compound  space group  system  functional  result  measured
triclinic Ba2Lu2O4Te  P-1  -  DFT-PBE  E_f -2.89 eV atom⁻¹  -
rhombohedral ErOCl  R-3m  -  r2SCAN+rVV10  theoretical density 6.54 g/cm3  -
trigonal TlSc2AsS2  P-3m1  -  DFT-HSE06  computed minimum direct energy gap 2.00 eV  -
Hg2Ta2SeS3  Pc  -  r2SCAN+rVV10  theoretical density 8.80 g/cm3; decomposition energy (negative if stable) 10 meV atom⁻¹; atomisation energy per atom 4.62 eV atom⁻¹; DOS(EF) 0.49 per eV per atom  -
VCoB2  I-4m2  (100) surface, 7.4 Å film  DFT-PBEsol  ⟨dNN⟩ 1.933 Å; separation of the film's two opposite outermost atomic planes 5.832 Å; shortest interatomic contact 1.737 Å  -
TaTi2C3  P-3m1  -  DFT-PBEsol  theoretical density 8.426 g/cm3; ⟨dNN⟩ 2.168 Å; lattice parameter a 3.080 Å; unit-cell edge length c 7.503 Å; avg. NN distance at the Ta site (6 neighbors) 2.192 Å  -
tetragonal NbGeAs  P4/nmm  -  phonons alone in r2SCAN, at 300 K  electron mean free path λ at room temperature (r2SCAN) 5.9 nm  -
cubic Be4TeO7  F-43m  -  DFT-HSE06  computed minimum direct energy gap 3.67 eV; theoretical density 4.23 g/cm3; decomposition energy (negative if stable) -71 meV atom⁻¹  density = 4.2 g/cm³ (cubic, powder, measured density)
PbSO3  P21/m  -  DFT-r2SCAN  theoretical density 6.47 g/cm3; decomposition energy (negative if stable) 100 meV atom⁻¹; atomisation energy per atom 4.25 eV atom⁻¹  density = 6.37 g/cm³ (scotlandite, measured specific gravity)
tetragonal TlAgTe2  P-4m2  -  DFT-r2SCAN  E_f -0.16 eV atom⁻¹  TlAgTe2 (I-4m2): formation enthalpy = -62.1 kJ/mol (298 K, EMF)
Zn2Ti3O8  R-3m  -  DFT-HSE06  computed minimum direct energy gap 3.80 eV  -
tetragonal ordered Cs0.2Li0.8Cl  P-4m2  gap: HSE06  the Bethe-Salpeter equation (on r2SCAN's bands)  lowest singlet exciton binding energy from the Bethe–Salpeter equation 1.139 eV; energy of the first bright exciton relative to the lowest singlet exciton 197 meV; singlet–triplet energy gap ΔEST 69.3 meV  -